Simulation summary

Crystal	Symmetry	Case	expt.	Method	Remark	Result
WMo5	C2/m	-	-	HSE	-	ΔE_f 0.0 eV per atom
Y4RhSe3	Cmmm	-	-	r²SCAN	-	spectral reflectance R(λ) at 450 nm 35 %; spectral reflectance R(λ) at 550 nm 34 %; spectral reflectance R(λ) at 633 nm 24 %; spectral reflectance R(λ) at 650 nm 22 %
Ti₂Ag₅	I4/mmm	-	-	GGA-PBEsol	-	minimum optical phonon frequency ω_min at the Γ point (imaginary modes negative) 59.40 cm^-1
AcRhH6	R-3m	-	-	r²SCAN	-	formation energy relative to the convex hull 0.0 meV per atom; cohesive energy 3.44 eV per atom; crystallographic density D_x 6.89 g/cm^3; E_form (SOC) -0.569 eV per atom
CsCl₃	Pnma	-	-	HSE	-	theoretical band gap 4.2 eV
K3NaOsO6	R-3c	-	-	r²SCAN	-	formation energy relative to the convex hull 0.0 meV per atom; cohesive energy 4.20 eV per atom; crystallographic density D_x 4.07 g/cm^3; E_form (SOC) -1.582 eV per atom
Sb₄O₅Br₂	P2₁/c	-	band gap = 3.4 eV (powder, UV-vis absorption edge)	HSE	-	theoretical smallest direct band-gap energy E_g,dir 3.73 eV; theoretical band gap with SOC 3.12 eV; theoretical smallest direct gap including spin–orbit coupling (SOC) 3.61 eV
NdFe4B4	P42/n	-	-	r²SCAN	-	electric field gradient V_zz at Fe -5.76 ×10²¹ V/m²; Fe-site field-gradient asymmetry parameter 0.61; electric field gradient V_zz at B 1.16 ×10²¹ V/m²; B-site field-gradient asymmetry parameter 0.25; magnitude of e²qQ/h at the B site 1.14 MHz; highest B NQR frequency 0.574 MHz
PdGaSb	F4̄3m	-	-	r²SCAN	-	Bader volume averaged over Pd sites 19.8 Å^3; Bader volume averaged over Ga sites 16.8 Å^3; Bader volume averaged over Sb sites 24.7 Å^3
HfZrBi4	I422	-	-	r²SCAN+rVV10	-	electronic density of states N(E_F) with SO coupling 0.41 per eV per atom
NaAg₂CeBr₆	R3	-	-	HSE	-	theoretical smallest direct band-gap energy E_g,dir 3.54 eV
BaAgScTe₃	P2₁/m	-	-	r²SCAN+rVV10	-	m_h* along b 0.21 m0; m_h* at 16° from [101] 0.72 m0; m_h* at 9° from [101̄] 1.4 m0
ScYO₃	R3̄	-	-	G0W0+BSE	-	E_b (lowest direct exciton) 0.963 eV; energy of the first bright exciton 5.698 eV; RI at 589 nm (incl. excitons) 2.016
Y3CBi	Cmmm	-	-	rev-vdW-DF2	-	net magnetic moment μ 0.0 μB per atom
NiTeS₂	R3̄m	-	-	r²SCAN	-	absolute local spin moment on Ni including SOC 0.94 μB
NaCuSe	P4/nmm	-	-	HSE	-	electronic dielectric constant 6.15; refr. index 2.48; birefringence 0.177; sub-gap reflectivity R 0.181; electronic polarizability 8.46 Å³ per formula unit
Mn(BF4)2	Pnma	-	-	r²SCAN+U	-	ΔE_f -3.1 eV per atom
KNaTl₂Br₈	I4̄	-	-	r²SCAN+rVV10	-	atomic volume 33 Å3/atom
Zr₄RhGe	I422	-	-	r²SCAN	-	11 component of the elastic stiffness tensor in Voigt notation 195 GPa; 12 component of the elastic stiffness tensor in Voigt notation 101 GPa; 13 component of the elastic stiffness tensor in Voigt notation 106 GPa; 33 component of the elastic stiffness tensor in Voigt notation 161 GPa; 44 component of the elastic stiffness tensor in Voigt notation 45.5 GPa; 66 component of the elastic stiffness tensor in Voigt notation 19.2 GPa
CsFePO₄·6H₂O	Imm2	-	-	r²SCAN+U	-	P 3p PDOS per atom integrated over occupied states 1.1; P 3p-band center vs. VBM (occupied states) -6.31 eV; O 2p PDOS per atom integrated over occupied states 5.1; O 2p-band center vs. VBM (occupied states) -5.07 eV
Ga₂BiAs	I4̄2d	-	-	r²SCAN+rVV10	without scattering by electrons	lattice thermal conductivity along the a axis at 300 K from the Boltzmann transport equation with r2SCAN 11.44 W/(m K); lattice thermal cond. κ_latt ∥ b (T = 300 K, r2SCAN, Boltzmann eq.) 11.44 W/(m K); r2SCAN BTE lattice thermal conductivity along c at 300 K 10.40 W/(m K); directionally averaged lattice thermal conductivity κ_l at 300 K for a monoisotopic composition (Peierls–Boltzmann equation, r2SCAN) 11.14 W/(m K); r2SCAN-BTE phonon thermal conductivity at 300 K, maximised over all directions 11.44 W/(m K)
PaPd6Tl	P4/mmm	-	-	r²SCAN	-	average interband ε₂ between 800 and 2500 nm 28
MgY2ZrN4	I-42m	on the lattice of MgIn2ZrN4	-	GGA-PBEsol	-	ε_s 11
Mg₂SnSiP₄	I4̄	P-site O	-	r²SCAN with HSE06 band edges	-	(0/+) thermodynamic transition level above the valence band edge 0.94 eV; donor ionization energy (0/+) 1.40 eV; acceptor ionization energy (-/0) 1.28 eV; (-/0) thermodynamic transition level below the conduction band edge 1.06 eV